First-principles data

* V2Pd4Au3 (C2/m): r2SCAN electron occupation of the 3d subshell per vanadium atom 3.8, band center ε_3d − EF of occupied V states -1.55 eV, electron occupation of the 4d subshell per palladium atom 9.3, band center ε_4d − EF of occupied Pd states -2.83 eV, electron occupation of the 5d subshell per gold atom 9.7, band center ε_5d − EF of occupied Au states -4.65 eV
* ordered ZnSiAs0.5P1.5 (C2): r2SCAN shifted to the HSE06 gap theoretical absorption onset energy minus bandgap 0.94 eV, threshold energy for direct absorption of 10 per micrometer 3.29 eV, α_dir(589 nm) 0.0082 per μm, photovoltaic efficiency limit of a 0.5 μm film from direct optical transitions 4.6 %
* Ba2RhIrGa6 (C2/m): r2SCAN C44 69.5 GPa, C55 54.2 GPa, C66 58.1 GPa, C15 23.3 GPa, C25 -27.3 GPa, C35 2.7 GPa
* Na2Cr2PuS6 (C2/m): r2SCAN electron effective mass along b 2.4 m0, electron effective mass along a 2.4 m0, effective electron mass along c* 32 m0
* LiCd2ScTe4 (I-42m): HSE06 theoretical E_gap 2.51 eV
* CdHg2Zn3Se6 (P3m1): Stillinger-Weber (force field) frequency of the lowest Γ-point optical mode (negative values denote imaginary frequencies) 27.69 cm^-1
* CrRh2 (I41/amd), (001)-oriented surface, film thickness 22.6 Å: vdW-DF theoretical E_gap 0.00 eV
* Cu2SnTe3 (Fdd2), 119Sn Mössbauer spectrum: r2SCAN+rVV10 Sn isomer shift δ (vs. CaSnO3 or SnO2) 2.21 mm/s, Mössbauer quadrupole splitting of tin 0.78 mm/s, EFG tensor eigenvalue Vzz for Sn -8.71 ×10²¹ V/m², quadrupole asymmetry parameter for tin 0.73
* LaMgGe (P4/nmm), (100)-oriented surface, LaMgGe-terminated, with LaMgGe beneath: r2SCAN WF 3.20 eV
* Pt4CuSn (C2/m): r2SCAN lightness in the CIE L*a*b* color space 81, CIELAB a* 0.00, CIE b* 8, CIELAB chroma C* 8
* gamma-WO3: PBEsol unit-cell edge length a 7.638 angstrom, lattice constant b 7.504 angstrom, c-axis length 10.78 angstrom, crystal density 7.033 g/cm^3, nearest-neighbor distance averaged over all atoms 1.797 angstrom, conventional unit-cell parameter β 134.9 ° [experimental value: a = 7.297, b = 7.528, c = 7.68 Å (monoclinic, powder, P21/n setting, XRD Rietveld refinement, on the paper's own axes), density 7.16 g/cm³ (specific gravity)]
* AgNiGaF6 (P-31c): r2SCAN+U theoretical minimum direct band gap 2.74 eV
* C14H12N2O10Pd (P-1): r2SCAN+rVV10 electron occupation of the 2p subshell per nitrogen atom 3.5, nitrogen 2p band centre (filled states only, valence band top at zero) -5.41 eV, electron occupation of the 1s subshell per hydrogen atom 0.5, hydrogen 1s band centre (filled states only, valence band top at zero) -6.46 eV, electron occupation of the 4d subshell per palladium atom 8.6, palladium 4d band centre (filled states only, valence band top at zero) -1.34 eV
* Nb6MoRu (Pmmm): PBEsol V/N 16.6 Å^3/atom
* CoSbS (P213): r2SCAN shifted to the HSE06 gap refractive index extrapolated to infinite wavelength 4.14, ε_inf 17.2, 589 nm refractive index 5.66, threshold energy for direct absorption of 1 per micrometer 1.59 eV, theoretical absorption onset energy minus bandgap 0.18 eV, threshold energy for direct absorption of 10 per micrometer 1.87 eV
* Sn2(SO4)F2·H2O (P21/c): r2SCAN+rVV10 me* 1.30 m0
* Ta5VW2 (I4/mmm): r2SCAN shear modulus of elasticity 64.8 GPa, Young's modulus (Y) 176 GPa, Poisson's ratio ν 0.36, crystal density 16.2 g/cm^3, modulus of hydrostatic compression 212 GPa, universal anisotropic index 0.07
* amorphous Ti91Ta9 oxide: r2SCAN+rVV10 (remark: a learned potential made the glass) mass per unit volume 4.426 g/cm^3, Young's modulus (Y) 113.300 GPa, avg. CN of cations 5.656, mean bond length 1.945 angstrom, formation energy E_f -3.259 eV per atom
* laihunite (Fe3Si2O8): r2SCAN+U maximum spin moment within an atomic sphere 3.98 μB, average spin splitting in the highest 1 eV of occupied states 0.007 eV, mean spin-splitting energy over the first 1 eV of the unoccupied bands 0.006 eV, total energy of the lowest non-AM ordering minus that of the lowest AM ordering 3.8 meV per magnetic atom
* Be3Zn3S2Se4 (Cm): PBEsol frequency of the lowest Γ-point optical mode (negative values denote imaginary frequencies) 55.91 cm^-1, mean electronic dielectric constant ε∞ 6.407, long-wavelength index of refraction (isotropic average) 2.531
* WNb2AlC2 (P3m1): r2SCAN V/N 13.1 Å^3/atom
* amorphous Ge18Si12Te70: r2SCAN+rVV10 (remark: a learned potential made the glass; this method failed its lab check; its conductivities tend to be low) harmonic (Allen-Feldman) thermal conductivity at 100 K 0.115 W m-1 K-1, harmonic (Allen-Feldman) thermal conductivity at 150 K 0.119 W m-1 K-1, harmonic (Allen-Feldman) thermal conductivity at 200 K 0.120 W m-1 K-1, harmonic (Allen-Feldman) thermal conductivity at 250 K 0.121 W m-1 K-1, harmonic (Allen-Feldman) thermal conductivity at 400 K 0.122 W m-1 K-1, harmonic (Allen-Feldman) thermal conductivity at 500 K 0.122 W m-1 K-1
* SrGa2Br8 (C2/m): r2SCAN+rVV10 electron effective mass m* parallel to the reciprocal axis a* 0.33 m0, electron effective mass along b 0.53 m0, effective mass of electrons along the crystallographic c axis 0.66 m0
* MnFeZn4 (P4/mmm): BLYP density of states within about 0.2 eV of the Fermi energy 0.555 states/eV per atom, spin polarization near the Fermi level -26.26 %, highest spin moment of any atom 2.861 μB